Task: estimate the r2SCAN result for LiPuN2 in I41/amd.
Answer: magnetic moment 0.75 μB/atom

Task: estimate the r2SCAN result for Mg14NbZn in P-6m2.
Answer: volume 21.3 Å³/atom

Q: What does HSE06 give for MgZnCo4S8 in F-43m?
A: The calculated band gap is 1.84 eV.

Q: What does r²SCAN + SOC give for LaCoGaN in P4/nmm?
A: The orbital moments (spins along c, Co) is 0.029 μB.

Q: What does r²SCAN+U give for Na3Ni5O10 in P-1?
A: The energy above hull is 15 meV/atom and the density is 4.55 g/cm³.

Task: estimate the r2SCAN result for Mg2Pd4InSb in R-3m.
Answer: field gradient Vzz (Mg) -0.07 ×10²¹ V/m², field gradient's asymmetry (Mg) 0.00, quadrupole coupling size (Mg) 0.322 MHz, highest NQR line (Mg) 0.097 MHz, field gradient Vzz (In) 0.65 ×10²¹ V/m² and field gradient's asymmetry (In) 0.00

Q: What does HSE06 give for a neutral missing Sn atom (VSn) (next to 1 Ge and 3 Si) in ordered Sn0.1875Ge0.1875Si0.625 in Cm (32-atom cell)?
A: The calculated gap between filled and empty levels is 0.000 eV.

Q: What does r²SCAN+U give for Y2CoRhO6 in P21/c?
A: The elastic constant (C11) is 296 GPa, the elastic constant (C12) is 194 GPa, the elastic constant (C13) is 125 GPa, the elastic constant (C22) is 355 GPa, the elastic constant (C23) is 145 GPa and the elastic constant (C33) is 371 GPa.

Task: estimate the r2SCAN result for LaFe2Si in R-3m.
Answer: bulk modulus 96 GPa

Q: What does r²SCAN+rVV10 give for the (10-1) surface of K3SbO4 in P2/c?
A: The surface energy is 0.46 J/m2.

Task: estimate the the study of doping limits (r²SCAN, against HSE06's band edges) result for Rb3BiS3 in P213.
Answer: n-type doping limit below the conduction-band bottom 0.47 eV

Task: estimate the r2SCAN result for TiTaHfAl5 in P4/mmm.
Answer: resistivity at 300 K 17.6 μΩ cm

Q: What does r2SCAN give for Sc2HfZrN4 in P2/m?
A: The states at the Fermi level per eV per atom of its element (Sc 3d) is 0.30, the states at the Fermi level per eV per atom of its element (Hf 5d) is 0.36, the states at the Fermi level per eV per atom of its element (Zr 4d) is 0.50 and the states at the Fermi level per eV per atom of its element (N 2p) is 0.083.

Q: What does r2SCAN give for CaMnO2 in Pmmn (4 + 4 superlattice) (remark: not the ground state)?
A: The mean distance from Mn to its 6 nearest neighbours is 2.268 Å.

Task: estimate the MACE-MPA-0 (machine-learned potential) result for MnRh2Cd4 in P4/mmm.
Answer: shear modulus (Hill average) 18.83 GPa, Young's modulus (Hill average) 52.73 GPa, elastic constant C11 142.8 GPa, elastic constant C12 33.70 GPa, elastic constant C13 86.57 GPa and elastic constant C33 94.15 GPa

In the lab, Mg2GeO4 (Fd-3m) shows a highest zone-centre phonon of 777 cm⁻¹ (powder, Raman).
Q: What does r2SCAN give for Mg2GeO4 in Imma (remark: without LO-TO splitting)?
A: The highest zone-center phonon is 716 cm-1.

Task: estimate the r2SCAN result for VIrZn2 in F-43m.
Answer: shear modulus 36.3 GPa, Young's modulus 103 GPa, Poisson ratio 0.41, density 11.5 g/cm³, hydrostatic bulk modulus 200 GPa and universal anisotropy index 25

In experiments on K2AgI3 (Pnma), the volume is 38.47 Å³/atom (diffraction).
Task: estimate the r²SCAN+rVV10 result for K2AgI3 in Pnma.
Answer: volume 37.9 Å³/atom

Q: What does HSE06 give for zinc-blende MgTe (temperature: 300)?
A: The lattice thermal conductivity in its best direction at 300 K by the Boltzmann equation in HSE06 is 17.80 W/(m K), the mean lattice thermal conductivity with one isotope of each element at 300 K by the Boltzmann equation in HSE06 is 18.76 W/(m K), the share of the heat-carrying phonons' scattering that is by four-phonon collisions at 300 K by the Boltzmann equation in HSE06 is 19.2 %, the free path beyond which half of the heat is carried at 300 K by the Boltzmann equation in HSE06 is 142.6 nm, the lattice thermal conductivity along a at 300 K by the Boltzmann equation in HSE06 is 17.80 W/(m K) and the lattice thermal conductivity along b at 300 K by the Boltzmann equation in HSE06 is 17.80 W/(m K).

Q: What does r²SCAN with HSE06 band edges give for a Sn-on-Ba antisite defect (SnBa) in Ruddlesden–Popper Ba3Sn2O7 (site 4e at 0 0 0.19, in the growth that favours it most) (remark: further charges may be stable)?
A: The formation energy with Fermi level at valence band top (charge +2) is -2.27 eV and the formation energy with Fermi level at valence band top (charge 0) is 1.76 eV.

Task: estimate the r2SCAN result for Mg4HfNb3N8 in R-3m.
Answer: wavelength (dip in reflectance) 660 nm and reflectance (dip in reflectance) 7 %

Task: estimate the r²SCAN+rVV10 result for SrAg2SnBr6 in R-3.
Answer: electron density of states mass 1.4 m_e, effective density of conduction states at 300 K 3.9e+19 per cm³, distance to the next conduction band 0.34 eV, hole mass 2.7 m_e, hole density of states mass 7.7 m_e and effective density of valence states at 300 K 5.4e+20 per cm³

Task: estimate the r²SCAN+U result for Bi2NiO6 in P42/mnm.
Answer: electrons per atom (filled shells, Bi 6s) 1.0, band centre from the valence band top (filled shells, Bi 6s) -9.04 eV, electrons per atom (filled shells, Bi 6p) 1.1, band centre from the valence band top (filled shells, Bi 6p) -4.19 eV, electrons per atom (filled shells, Ni 3d) 8.1 and band centre from the valence band top (filled shells, Ni 3d) -2.19 eV

Q: What does r2SCAN give for V2MoCr2 in R-3m?
A: The field gradient's asymmetry (Cr) is 0.00, the quadrupole coupling size (Cr) is 1.50 MHz and the highest NQR line (Cr) is 0.749 MHz.